1. C₆H₈Cl₆Cu₂N₄ (space group #2), -2.4% biaxial (001) strain at constant perpendicular cell length: PBEsol+DMFT (remark: not the ground state) linear specific heat coefficient γ 28.03 mJ/(mol K²)
2. intermetallic TiZrSn₂Bi₂ (space group #99): PBEsol+DMFT linear specific heat coefficient γ 8.436 mJ/(mol K²)
3. intermetallic Ta₅Mn₄Ni (space group #123), biaxial ε∥ = +3%, (001) plane: PBEsol+DMFT linear specific heat coefficient γ 17.39 mJ/(mol K²)
4. intermetallic CrCo₁₄Ni (space group #123): DFT (r2SCAN) energy above the ground-state hull 67 meV/atom, cohesion energy 4.58 eV atom⁻¹, density of states at the Fermi level 0.69 per eV per atom, unrenormalized Sommerfeld coefficient γ0 26.1 mJ/(mol K²), crystallographic density Dx 8.89 g/cc
5. intermetallic Cs₂HgPb (space group #63): DFT (r2SCAN) phonon entropy at 50 K 90.0 J/(mol K), phonon entropy at 100 K 152.4 J/(mol K), phonon entropy at 200 K 219.6 J/(mol K), phonon entropy at 298 K 258.8 J/(mol K), phonon entropy at 600 K 328.4 J/(mol K), phonon entropy at 1000 K 379.2 J/(mol K)
6. FeNi12In3 (space group P4/mmm): DFT (r2SCAN) energy above the ground-state hull 56 meV/atom, cohesion energy 4.29 eV atom⁻¹, density of states at the Fermi level 0.58 per eV per atom, unrenormalized Sommerfeld coefficient γ0 21.8 mJ/(mol K²), crystallographic density Dx 9.40 g/cc
7. NbTaW2Si2 (space group Fmm2), on the lattice of HfTaW2Si2: PBEsol+DMFT linear specific heat coefficient γ 12.708 mJ/(mol K²)
8. CoGa2 (space group P4/mmm): DFT (r2SCAN) energy above the ground-state hull 0.0 meV/atom, cohesion energy 3.67 eV atom⁻¹, density of states at the Fermi level 0.52 per eV per atom, unrenormalized Sommerfeld coefficient γ0 3.66 mJ/(mol K²), crystallographic density Dx 7.52 g/cc
9. zircon-type ScAsO₄ (space group #141): r²SCAN, harmonic, at constant volume constant-volume heat capacity at 298 K (r2SCAN, harmonic approximation) 107.4 J/(mol K)
10. CaRhN (space group P4/mmm): DFT (r2SCAN) energy above the ground-state hull 0.0 meV/atom, cohesion energy 4.82 eV atom⁻¹, density of states at the Fermi level 0.39 per eV per atom, unrenormalized Sommerfeld coefficient γ0 2.79 mJ/(mol K²), crystallographic density Dx 5.40 g/cc
11. intermetallic MoIr₂Co (space group #63): PBEsol+DMFT linear specific heat coefficient γ 11.388 mJ/(mol K²)
12. intermetallic La₅PdAg₂ (space group #55): DFT (r2SCAN) energy above the ground-state hull 49 meV/atom, cohesion energy 4.00 eV atom⁻¹, density of states at the Fermi level 1.10 per eV per atom, unrenormalized Sommerfeld coefficient γ0 20.64 mJ/(mol K²), crystallographic density Dx 7.09 g/cc
13. RbCl (rubidium chloride) (space group #194): DFT (r2SCAN) lowest optical phonon frequency at Γ (imaginary shown as negative) 65.40 cm⁻¹, direction-averaged CLTE at 300 K 35.27 ×10⁻⁶ K⁻¹, in-plane (⊥ c) coefficient of linear thermal expansion at 300 K 35.52 ×10⁻⁶ K⁻¹, linear thermal expansion coefficient parallel to the c axis at 300 K 34.76 ×10⁻⁶ K⁻¹, Grüneisen γ(300 K) 1.520, CP(T = 300 K) 51.30 J/(mol K) [expt.: RbCl (Fm-3m): linear thermal expansion coefficient 40.2 10⁻⁶/K (295 K, compiled room-temperature measurements), linear thermal expansion coefficient 38.13 10⁻⁶/K (powder, 293 to 463 K, X-ray diffraction), heat capacity 12.3 cal/(mol K) (298 K); RbCl (NaCl structure, Fm-3m): Grüneisen parameter 0 (low-temperature limit (T to 0 K)); RbCl (NaCl type, Fm-3m): linear thermal expansion coefficient 36 10⁻⁶/K]
14. Zr₂PdGe₂ (zirconium palladium germanide) (space group #127): PBEsol+DMFT linear specific heat coefficient γ 6.750 mJ/(mol K²)
15. Nb₂Co₁₂As₇ (niobium cobalt arsenide) (space group #174): DFT (r2SCAN) energy above the ground-state hull 79 meV/atom, cohesion energy 4.44 eV atom⁻¹, density of states at the Fermi level 0.39 per eV per atom, unrenormalized Sommerfeld coefficient γ0 19.1 mJ/(mol K²), crystallographic density Dx 8.93 g/cc
16. NiPd2Pt (space group P4/mmm): DFT (r2SCAN) energy above the ground-state hull 42 meV/atom, cohesion energy 4.66 eV atom⁻¹, density of states at the Fermi level 0.78 per eV per atom, unrenormalized Sommerfeld coefficient γ0 7.36 mJ/(mol K²), crystallographic density Dx 13.81 g/cc, ΔHf (incl. SOC) -0.027 eV atom⁻¹